| Crystal | Space group | System | experiment | Functional | Remark | Result |
|---|---|---|---|---|---|---|
| scandium arsenide/3C-SiC(110) interface | - | - | - | r2SCAN with HSE06 band edges | this method failed its lab check | Schottky barrier Φ_n 0.54 eV; Schottky barrier Φ_p 1.68 eV |
| NaYbSe2 | R-3m | - | - | r2SCAN | - | g(E_F) 0.75 per eV per atom |
| ZnPt₄La | F4̄3m | - | - | PBEsol | - | lowest ω_opt(Γ) (< 0 if imaginary) 30.82 cm-1; λ 0.634; electronic mean free path ℓ at 300 K 4.329 nm |
| Pt6In2B | Fm-3m | - | - | r2SCAN | - | total DOS at the Fermi energy calculated with SOC 0.41 per eV per atom |
| Sb₂S₃ | P2₁/c | - | Sb2S3 (Pnma): thermal conductivity = 1.3 W/(m K) (300 K) | r2SCAN+rVV10 | - | aa component of the lattice thermal conductivity tensor at 300 K (BTE with r2SCAN force constants) 1.89 W/(m K); κ_lat,b (300 K, BTE, r2SCAN) 0.75 W/(m K); phonon thermal conductivity along the c axis at 300 K from r2SCAN Boltzmann transport calculations 2.97 W/(m K); r2SCAN BTE mean free path Λ_50 at 50% thermal conductivity accumulation at 300 K 21.2 nm; average lattice thermal conductivity κ_L at 300 K without isotope scattering (Boltzmann transport equation, r2SCAN) 1.93 W/(m K); τ_4ph⁻¹/τ_tot⁻¹ for heat-carrying modes (r2SCAN-BTE, T = 300 K) 9.5 % |
| Ta₃CsO₆ | P6₃/mcm | (0001) face | - | r2SCAN | - | VBM depth below vacuum 1.66 eV |
| TlAgGeF₆ | F4̄3m | germanium-site vanadium, substitution level 1/4 | - | PBEsol | - | M_tot per cell 1 μ_B; largest single-site spin moment (m_max) 0.782 μ_B |
| Zn₂LaBaSi₂ | P3̄m1 | - | - | r2SCAN | - | principal component of the electric field gradient at the silicon site -1.02 ×10²¹ V/m²; Si-site field-gradient asymmetry parameter 0.00 |
| CuAl2CrTi2S8 | Cm | - | - | r2SCAN+U and HSE06 | - | maximum longitudinal piezoelectric stress coefficient 0.23 C m⁻²; maximum longitudinal piezoelectric strain constant 2.6 pC/N; largest piezoelectric shear constant d 5.5 pC/N; magnitude of the hydrostatic piezoelectric strain constant 0.8 pC/N; effective g_33 along the optimum direction 26.1 mV m/N; highest electromechanical coupling constant K² (thickness mode) 0.4 % |
| In3BiSe | P21/m | - | - | r2SCAN+rVV10 | - | stiffness matrix element C46 -0.3 GPa |
| GaB₂P₂Sb | P3m1 | - | - | MS2 | - | harmonic average of the effective mass of holes over crystal directions 0.263 m_e |
| AgBrF₅ | P1̄ | - | - | r2SCAN+rVV10 | - | occupation n_4d per Ag atom 9.3; occupied Ag 4d band centre relative to the VBM -2.36 eV; occupation n_4p per Br atom 3.3; occupied Br 4p band centre relative to the VBM -4.27 eV; occupation n_2p per F atom 5.5; occupied F 2p band centre relative to the VBM -3.53 eV |
| vertical magnesium hydroxide/WSSe heterostructure of monolayers | - | - | - | r2SCAN+rVV10 | - | interlayer binding energy per unit area 15.1 meV Å⁻²; vdW gap width 2.48 Å; dipole-induced potential step at the interface -0.154 eV |
| EuIn2P2 | P63/mmc | - | - | r2SCAN+rVV10 | - | principal component of the electric field gradient at the europium site 3.01 ×10²¹ V/m²; Eu-site field-gradient asymmetry parameter 0.00; absolute value of eQV_zz/h at the europium nucleus 65.8 MHz; frequency of the uppermost Eu NQR line 19.7 MHz; principal component of the electric field gradient at the indium site -10.2 ×10²¹ V/m²; In-site field-gradient asymmetry parameter 0.00 |
| SnTiTe₄ | P3m1 | +0.75% (0001) biaxial strain | - | r2SCAN+rVV10 | - | N(E) within ~0.2 eV of E_F 0.433 states/eV per atom; energy relative to the unstrained structure 0.660 meV atom⁻¹; mean in-plane normal stress in the tension-positive convention 0.557 GPa |
| Sc4BBi2 | I4/mmm | (101) surface, ending in half a plane of Sc over Bi | - | r2SCAN | - | vacuum work function 3.22 eV |